Computed values

Formula	Space group	Case	Functional	Result	observed
Na2HgGe	Cmcm	element: Na	PET-OMAD, harmonic, on a structure that the potential relaxed and DFT didn't	upper-to-lower edge frequency ratio of the lowest phonon band gap (machine-learning potential, 1 if no gap) 1; vibrational zero-point energy calculated with a machine learning force field 20.1 meV per atom; S$_{vib}$ (298 K, MLIP) 180.4 J/(mol K); Na phonon band center (MLIP) 125 cm⁻¹; mean force constant of Na from a machine-learned potential 23 N/m; one-dimensional root-mean-square displacement of sodium at 0 K (MLIP) 0.0809 Å	-
GdHO$_{2}$	No. 62	-	PET-OMat, harmonic (on a structure that the potential relaxed and DFT didn't)	upper-to-lower edge frequency ratio of the lowest phonon band gap (machine-learning potential, 1 if no gap) 1.5; vibrational zero-point energy calculated with a machine learning force field 114.2 meV per atom; S$_{vib}$ (298 K, MLIP) 82.0 J/(mol K); MLIP harmonic C$_{V}$(298 K) 69.6 J/(mol K)	-
Tl2Cd2Te3	Cmc21	-	PET-MAD, harmonic, on a structure that the potential relaxed and DFT didn't	upper-to-lower edge frequency ratio of the lowest phonon band gap (machine-learning potential, 1 if no gap) 1; vibrational zero-point energy calculated with a machine learning force field 14.3 meV per atom; S$_{vib}$ (298 K, MLIP) 378.0 J/(mol K)	-
Cl$_{12}$Cs$_{3}$Ge$_{3}$Sc	No. 160	-	a learned potential, harmonic, on a structure that the potential relaxed and DFT didn't	upper-to-lower edge frequency ratio of the lowest phonon band gap (machine-learning potential, 1 if no gap) 1.09; vibrational zero-point energy calculated with a machine learning force field 23.4 meV per atom; S$_{vib}$ (298 K, MLIP) 853 J/(mol K)	-
AuH$_{2}$Pd$_{2}$	No. 139	element: H	PET-OMAD, harmonic (on a structure that the potential relaxed and DFT didn't)	upper-to-lower edge frequency ratio of the lowest phonon band gap (machine-learning potential, 1 if no gap) 1.14; vibrational zero-point energy calculated with a machine learning force field 44.9 meV per atom; S$_{vib}$ (298 K, MLIP) 151.5 J/(mol K); MLIP harmonic C$_{V}$(298 K) 107.5 J/(mol K); H phonon band center (MLIP) 422 cm⁻¹	-
Li2HgCl4	I-42m	-	a learned potential, harmonic, on a structure that the potential relaxed and DFT didn't	upper-to-lower edge frequency ratio of the lowest phonon band gap (machine-learning potential, 1 if no gap) 1.16; vibrational zero-point energy calculated with a machine learning force field 35.9 meV per atom; S$_{vib}$ (298 K, MLIP) 251.3 J/(mol K)	-
Sc2Se3	Fddd	-	a learned potential, harmonic, on a structure that the potential relaxed and DFT didn't	upper-to-lower edge frequency ratio of the lowest phonon band gap (machine-learning potential, 1 if no gap) 1; vibrational zero-point energy calculated with a machine learning force field 31.9 meV per atom; S$_{vib}$ (298 K, MLIP) 163.5 J/(mol K)	-
InMo$_{3}$Te$_{3}$	No. 176	element: Te	a learned potential, harmonic, on a structure that the potential relaxed and DFT didn't	upper-to-lower edge frequency ratio of the lowest phonon band gap (machine-learning potential, 1 if no gap) 1.05; vibrational zero-point energy calculated with a machine learning force field 26.9 meV per atom; S$_{vib}$ (298 K, MLIP) 272.3 J/(mol K); Te phonon band center (MLIP) 110 cm⁻¹; one-dimensional root-mean-square displacement of tellurium at 298 K (MLIP) 0.094 Å	-
Ba3CdON2	P4/mmm	-	a learned potential, harmonic, on a structure that the potential relaxed and DFT didn't	upper-to-lower edge frequency ratio of the lowest phonon band gap (machine-learning potential, 1 if no gap) 1.22; vibrational zero-point energy calculated with a machine learning force field 34.5 meV per atom; S$_{vib}$ (298 K, MLIP) 246.4 J/(mol K)	-
AsFSr$_{2}$	No. 62	-	PET-MAD, harmonic (on a structure that the potential relaxed and DFT didn't)	upper-to-lower edge frequency ratio of the lowest phonon band gap (machine-learning potential, 1 if no gap) 1.11; vibrational zero-point energy calculated with a machine learning force field 28.4 meV per atom; S$_{vib}$ (298 K, MLIP) 146.8 J/(mol K); MLIP harmonic C$_{V}$(298 K) 94.4 J/(mol K)	-
La$_{2}$LiO$_{6}$Sb	No. 148	-	a learned potential, harmonic, on a structure that the potential relaxed and DFT didn't	upper-to-lower edge frequency ratio of the lowest phonon band gap (machine-learning potential, 1 if no gap) 1.25; vibrational zero-point energy calculated with a machine learning force field 62.6 meV per atom; S$_{vib}$ (298 K, MLIP) 217 J/(mol K)	-
CoIrSb$_{2}$	No. 164	element: Sb	a learned potential, harmonic, on a structure that the potential relaxed and DFT didn't	upper-to-lower edge frequency ratio of the lowest phonon band gap (machine-learning potential, 1 if no gap) 1.19; vibrational zero-point energy calculated with a machine learning force field 27.5 meV per atom; S$_{vib}$ (298 K, MLIP) 144.4 J/(mol K); Sb phonon band center (MLIP) 145 cm⁻¹; one-dimensional root-mean-square displacement of antimony at 298 K (MLIP) 0.071 Å	-
BiHfKS$_{4}$	No. 25	-	PET-MAD, harmonic (on a structure that the potential relaxed and DFT didn't)	upper-to-lower edge frequency ratio of the lowest phonon band gap (machine-learning potential, 1 if no gap) 1.05; vibrational zero-point energy calculated with a machine learning force field 31.5 meV per atom; S$_{vib}$ (298 K, MLIP) 245.0 J/(mol K); MLIP harmonic C$_{V}$(298 K) 163.1 J/(mol K)	-
InLiMg	No. 62	-	a learned potential, harmonic, on a structure that the potential relaxed and DFT didn't	upper-to-lower edge frequency ratio of the lowest phonon band gap (machine-learning potential, 1 if no gap) 1.25; vibrational zero-point energy calculated with a machine learning force field 33.8 meV per atom; S$_{vib}$ (298 K, MLIP) 99.3 J/(mol K)	-
H$_{2}$V	No. 225	element: H	a learned potential, harmonic, on a structure that the potential relaxed and DFT didn't	upper-to-lower edge frequency ratio of the lowest phonon band gap (machine-learning potential, 1 if no gap) 3.89; vibrational zero-point energy calculated with a machine learning force field 179.5 meV per atom; S$_{vib}$ (298 K, MLIP) 26.1 J/(mol K); H phonon band center (MLIP) 1330 cm⁻¹; one-dimensional root-mean-square displacement of hydrogen at 298 K (MLIP) 0.122 Å	-
Al2TeS2	I41md	-	a learned potential, harmonic, on a structure that the potential relaxed and DFT didn't	upper-to-lower edge frequency ratio of the lowest phonon band gap (machine-learning potential, 1 if no gap) 1.09; vibrational zero-point energy calculated with a machine learning force field 47.4 meV per atom; S$_{vib}$ (298 K, MLIP) 138.5 J/(mol K)	-
K$_{2}$O$_{3}$Sn$_{2}$	No. 155	-	a learned potential, harmonic, on a structure that the potential relaxed and DFT didn't	upper-to-lower edge frequency ratio of the lowest phonon band gap (machine-learning potential, 1 if no gap) 1.76; vibrational zero-point energy calculated with a machine learning force field 41.2 meV per atom; S$_{vib}$ (298 K, MLIP) 230.3 J/(mol K)	-
Ba$_{2}$O$_{6}$PbZr	No. 125	-	a learned potential, harmonic, on a structure that the potential relaxed and DFT didn't	upper-to-lower edge frequency ratio of the lowest phonon band gap (machine-learning potential, 1 if no gap) 1.1; vibrational zero-point energy calculated with a machine learning force field 50.7 meV per atom; S$_{vib}$ (298 K, MLIP) 260 J/(mol K)	-
RbVCl6	R-3	element: Rb	a learned potential, harmonic, on a structure that the potential relaxed and DFT didn't	upper-to-lower edge frequency ratio of the lowest phonon band gap (machine-learning potential, 1 if no gap) 1.41; vibrational zero-point energy calculated with a machine learning force field 30.1 meV per atom; S$_{vib}$ (298 K, MLIP) 303.2 J/(mol K); Rb phonon band center (MLIP) 58 cm⁻¹; one-dimensional root-mean-square displacement of rubidium at 298 K (MLIP) 0.201 Å	-
F$_{3}$La	No. 176	-	PET-MAD, harmonic, on a structure that the potential relaxed and DFT didn't	upper-to-lower edge frequency ratio of the lowest phonon band gap (machine-learning potential, 1 if no gap) 1.06; vibrational zero-point energy calculated with a machine learning force field 42.2 meV per atom; S$_{vib}$ (298 K, MLIP) 106.0 J/(mol K)	F3La (P-3c1): standard entropy 107 J/(mol K) (298.15 K, calorimetric value)
AlTi$_{2}$W	No. 225	-	a learned potential, harmonic, on a structure that the potential relaxed and DFT didn't	upper-to-lower edge frequency ratio of the lowest phonon band gap (machine-learning potential, 1 if no gap) 1.07; vibrational zero-point energy calculated with a machine learning force field 40.4 meV per atom; S$_{vib}$ (298 K, MLIP) 109.6 J/(mol K)	-
HLiPd	No. 187	element: Pd	a learned potential, harmonic, on a structure that the potential relaxed and DFT didn't	upper-to-lower edge frequency ratio of the lowest phonon band gap (machine-learning potential, 1 if no gap) 1.19; vibrational zero-point energy calculated with a machine learning force field 91.6 meV per atom; S$_{vib}$ (298 K, MLIP) 66.9 J/(mol K); Pd phonon band center (MLIP) 107 cm⁻¹; one-dimensional root-mean-square displacement of palladium at 298 K (MLIP) 0.116 Å	-
Ho5O7Cl	R-3m	-	a learned potential, harmonic, on a structure that the potential relaxed and DFT didn't	upper-to-lower edge frequency ratio of the lowest phonon band gap (machine-learning potential, 1 if no gap) 1.04; vibrational zero-point energy calculated with a machine learning force field 53.7 meV per atom; S$_{vib}$ (298 K, MLIP) 320 J/(mol K)	-
Co$_{5}$Li$_{4}$O$_{10}$	No. 12	-	PET-OMat, harmonic, on a structure that the potential relaxed and DFT didn't	upper-to-lower edge frequency ratio of the lowest phonon band gap (machine-learning potential, 1 if no gap) 1; vibrational zero-point energy calculated with a machine learning force field 74.3 meV per atom; S$_{vib}$ (298 K, MLIP) 277 J/(mol K)	-
Bi$_{5}$CsS$_{8}$	No. 12	-	a learned potential, harmonic, on a structure that the potential relaxed and DFT didn't	upper-to-lower edge frequency ratio of the lowest phonon band gap (machine-learning potential, 1 if no gap) 1; vibrational zero-point energy calculated with a machine learning force field 24.5 meV per atom; S$_{vib}$ (298 K, MLIP) 602 J/(mol K)	-
K2O2	Immm	-	a learned potential, harmonic, on a structure that the potential relaxed and DFT didn't	upper-to-lower edge frequency ratio of the lowest phonon band gap (machine-learning potential, 1 if no gap) 2.39; vibrational zero-point energy calculated with a machine learning force field 43.8 meV per atom; S$_{vib}$ (298 K, MLIP) 113.6 J/(mol K)	-
CaO$_{2}$	No. 71	-	PET-MAD, harmonic (on a structure that the potential relaxed and DFT didn't)	upper-to-lower edge frequency ratio of the lowest phonon band gap (machine-learning potential, 1 if no gap) 1.88; vibrational zero-point energy calculated with a machine learning force field 60.7 meV per atom; S$_{vib}$ (298 K, MLIP) 62.1 J/(mol K); MLIP harmonic C$_{V}$(298 K) 60.3 J/(mol K)	-
Ba$_{3}$NaO$_{6}$Sb	No. 167	-	a learned potential, harmonic, on a structure that the potential relaxed and DFT didn't	upper-to-lower edge frequency ratio of the lowest phonon band gap (machine-learning potential, 1 if no gap) 1.04; vibrational zero-point energy calculated with a machine learning force field 51.6 meV per atom; S$_{vib}$ (298 K, MLIP) 274 J/(mol K)	-
As$_{6}$Re$_{3}$Sn	No. 166	element: Sn	a learned potential, harmonic, on a structure that the potential relaxed and DFT didn't	upper-to-lower edge frequency ratio of the lowest phonon band gap (machine-learning potential, 1 if no gap) 1; vibrational zero-point energy calculated with a machine learning force field 35.0 meV per atom; S$_{vib}$ (298 K, MLIP) 297 J/(mol K); Sn phonon band center (MLIP) 170 cm⁻¹; one-dimensional root-mean-square displacement of tin at 298 K (MLIP) 0.062 Å	-
Au$_{2}$F$_{15}$Sc$_{3}$	No. 2	-	a learned potential, harmonic, on a structure that the potential relaxed and DFT didn't	upper-to-lower edge frequency ratio of the lowest phonon band gap (machine-learning potential, 1 if no gap) 1.05; vibrational zero-point energy calculated with a machine learning force field 53.5 meV per atom; S$_{vib}$ (298 K, MLIP) 528 J/(mol K)	-
B$_{2}$BeC$_{2}$	No. 9	-	a learned potential, harmonic, on a structure that the potential relaxed and DFT didn't	upper-to-lower edge frequency ratio of the lowest phonon band gap (machine-learning potential, 1 if no gap) 1; vibrational zero-point energy calculated with a machine learning force field 136.6 meV per atom; S$_{vib}$ (298 K, MLIP) 32.0 J/(mol K)	-
Cs2TlSrBr5	Cmc21	-	PET-MAD, harmonic (on a structure that the potential relaxed and DFT didn't)	upper-to-lower edge frequency ratio of the lowest phonon band gap (machine-learning potential, 1 if no gap) 1; vibrational zero-point energy calculated with a machine learning force field 12.6 meV per atom; S$_{vib}$ (298 K, MLIP) 523.8 J/(mol K); MLIP harmonic C$_{V}$(298 K) 221.4 J/(mol K)	-